Simulation summary

r2SCAN+rVV10 gives La$_{4}$SnAsTe$_{2}$ [P2/m] a shear elastic modulus of 33.4 GPa, an elastic modulus (E) of 84.3 GPa, a Poisson ratio (ν) of 0.26, a D$_{calc}$ of 6.27 g/cc, an inverse volume compressibility of 59.0 GPa and a universal anisotropy factor A$_{U}$ of 1.7. r2SCAN+rVV10 with HSE06 band edges predicts that Sb on Sn's site in Ag2SnTeSe2 [Cmc21] has a (+/0) CTL above the VBM of 0.33 eV, a (+/0) CTL below the CBM of 0.42 eV, a (0/−) CTL above the VBM of 0.45 eV and a (0/−) CTL below the CBM of 0.30 eV. r2SCAN+rVV10 gives YSc$_{3}$P$_{4}$ [Cmmm] a D$_{calc}$ of 3.66 g/cc, an E$_{coh}$ of 5.63 eV/atom and a DOS(E$_{F}$) of 0.101 per eV per atom. DFT-HSE06 predicts that C10H8N4O14SYb2 [C2/c] has a calculated electronic band gap of 3.91 eV. DFT-HSE06 gives ordered In$_{0.75}$Al$_{0.25}$Sb(001) [I-42m] (terminated by a half-occupied layer of In, with 2 Sb beneath, from the bulk band edges) a conduction band minimum below the vacuum level of 3.83 eV. DFT-r2SCAN gives Ca$_{2}$ZrTiGe$_{2}$O$_{10}$ [P-1] a one-dimensional rms displacement of Ca atoms at 298 K of 0.102 Å, a one-dimensional rms displacement of Zr atoms at 298 K of 0.068 Å, a one-dimensional rms displacement of Ti atoms at 298 K of 0.069 Å, a one-dimensional rms displacement of Ge atoms at 298 K of 0.066 Å and a one-dimensional rms displacement of O atoms at 298 K of 0.087 Å. DFT-r2SCAN gives Pd3Al7 [Im-3m] a reflectance dip wavelength of 480 nm and a reflectivity at the dip of 53 %. DFT-r2SCAN gives spinel CdIn$_{2}$O$_{4}$ (at T = 600 K) a median MFP of heat-carrying phonons of 75 nm, a median heat-carrier speed of 2.5 km s⁻¹ and a median lifetime of the phonons responsible for heat conduction of 22 ps. PBE0@PBE gives CuAu-ordered InGaP2 [P-4m2] (+1.2% biaxial strain in the (001) plane) a calculated E$_{g}$^dir of 2.365 eV. As measured, unstrained Ga0.5In0.5P (alloy, F-43m) has a band gap of 1.9 eV (298 K, direct, random alloy (disordered Ga/In)). WC gives InSn2 [I4/mmm] (remark: doubtful) an average Fermi velocity of 10.75 10⁵ m/s. DFT-r2SCAN gives an Al–Mg defect pair (AlZr–MgZr) in baddeleyite (ZrO$_{2}$) (remark: the host may rearrange around Al_Zr–Mg_Zr(+2); the host may rearrange around Al_Zr–Mg_Zr(+1)) a (2+/+) CTL above the VBM of -0.29 eV. DFT-r2SCAN gives Hf$_{26}$N$_{35}$(201) [C2/m] a surface energy γ of 1.29 J/m². r2SCAN+rVV10 gives CsK2BSe3 [Pmmn] an enthalpy of formation of -1.05 eV/atom. DFT-r2SCAN gives La2AgAl7 [P4mm] a main component V$_{zz}$ of the EFG tensor at Ag of -0.80 ×10²¹ V/m² and an EFG asymmetry parameter η at the Ag site of 0.00. DFT-r2SCAN predicts that TaAu$_{3}$ [P-6m2] has an in-plane ρλ product of 10.41 10⁻¹⁶ Ω m², a c-axis resistivity–mean free path product of 14.21 10⁻¹⁶ Ω m² and a relative energy E$_{rel}$ (reference: P4/mmm structure) of 61.15 meV per atom. DFT-r2SCAN gives Ca$_{2}$InNbO$_{6}$ [P2$_{1}$/c] a volume per atom of 12.5 A^3/atom. In experiments on it, the volume is 12.52 Å³/atom (diffraction). DFT-r2SCAN gives Sc$_{4}$Ru$_{3}$Ga [R-3m] an unscreened plasma frequency of 3.87 eV, a root-mean-square Fermi velocity of 4.46 ×10⁵ m/s, a ρ$_{0λ}$ product of 15.4 ×10⁻¹⁶ Ω m², a lowest free-carrier plasma energy of 3.78 eV, a highest plasma frequency ω$_{p}$ in any direction of 3.92 eV and a ρ$_{0λ}$ along the best axis of 15.2 ×10⁻¹⁶ Ω m². DFT-r2SCAN predicts that Ga$_{2}$Ge$_{2}$O$_{7}$ [C2/m] has a band-gap shift per unit pressure of 49.9 meV/GPa, a calculated volume deformation potential of the band gap a$_{V}$ of -8.62 eV, a calculated hydrostatic deformation potential of the lowest direct gap (dE/d ln V) of -8.71 eV and an inverse volume compressibility of 173 GPa. DFT-r2SCAN gives CaAuZnAl2 [I4mm] a main component V$_{zz}$ of the EFG tensor at Ca of 1.66 ×10²¹ V/m², an EFG asymmetry parameter η at the Ca site of 0.00, a modulus of the calcium nuclear quadrupole coupling e²Qq/h of 1.64 MHz, a highest Ca NQR frequency of 0.351 MHz, a main component V$_{zz}$ of the EFG tensor at Zn of -1.65 ×10²¹ V/m² and an EFG asymmetry parameter η at the Zn site of 0.00. DFT-r2SCAN predicts that MgZrGaAl [Pmmm] has an unscreened plasma frequency of 5.12 eV, a root-mean-square Fermi velocity of 8.38 ×10⁵ m/s, a ρ$_{0λ}$ product of 16.8 ×10⁻¹⁶ Ω m², a lowest free-carrier plasma energy of 4.84 eV, a highest plasma frequency ω$_{p}$ in any direction of 5.37 eV and a ρ$_{0λ}$ along the best axis of 15.8 ×10⁻¹⁶ Ω m². DFT-r2SCAN predicts that Sc$_{2}$Co$_{21}$B$_{6}$ [Fm-3m] has a shear elastic modulus of 85 GPa. r2SCAN+rVV10 gives Hg$_{2}$SnS$_{4}$ [I-42m] a bulk modulus B$_{0}$ of 32 GPa. DFT-PBEsol predicts that wurtzite ZnTe [P6$_{3}$mc] (under uniaxial strain of +2% in the [11-20] direction) has a hole effective mass (harmonic mean over directions) of 0.232 m0, a strain-induced change in total energy of 1.977 meV per atom and a uniaxial stress (+ tensile, − compressive) of 1.254 GPa. When unstrained ZnTe (F-43m) is measured, the hole mass is 0.6 m_e (300 K). DFT-r2SCAN gives WPt5 [P-62m] a ρλ along the worst axis of 14.4 ×10⁻¹⁶ Ω m². DFT-r2SCAN predicts that ordered BaTe$_{1.5}$S$_{0.5}$ [P1] (remark: doubtful: the gap is so narrow that the bands may be crossed or inverted) has a calculated electronic band gap of 0.06 eV. PBEsol+D3(BJ) predicts that LiSrBi(100) [P4/nmm] (slab thickness = 9.6 Å) has a conduction band minimum below the vacuum level of 2.97 eV. DFT-r2SCAN predicts that MgSn$_{2}$O$_{2}$(PO$_{4}$)$_{2}$ [Fdd2] has a main component V$_{zz}$ of the EFG tensor at P of 2.04 ×10²¹ V/m² and an EFG asymmetry parameter η at the P site of 0.67. r2SCAN+rVV10 gives Sr$_{3}$Pd$_{2}$Sb$_{3}$ [Cmcm] an enthalpy of formation of -1.03 eV/atom. r2SCAN+rVV10 shifted to the HSE06 gap predicts that OsHCl6 [P-1] has a refractive index at 589 nm for light polarized at 30° to a of 2.47, a n (λ = 589 nm, E at 36° to b) of 2.79 and a n (λ = 589 nm, E at 66° to b) of 3.31. PET-MAD-S 1.6 (machine-learned potential) predicts that Ga$_{7}$N$_{5}$P$_{2}$ [I-4m2] (remark: without LO-TO splitting) has a highest phonon wavenumber at q = 0 (without LO–TO splitting) of 627 cm-1. HISS gives the (010) surface of Ge2STe [P21/m] (8.0 Å film) a calculated electronic band gap of 1.11 eV. DFT-r2SCAN gives V$_{2}$MnFe [P4/mmm] an avg. Bader charge (V) of 0.68 e, an avg. Bader charge (Mn) of -0.56 e and an avg. Bader charge (Fe) of -0.79 e.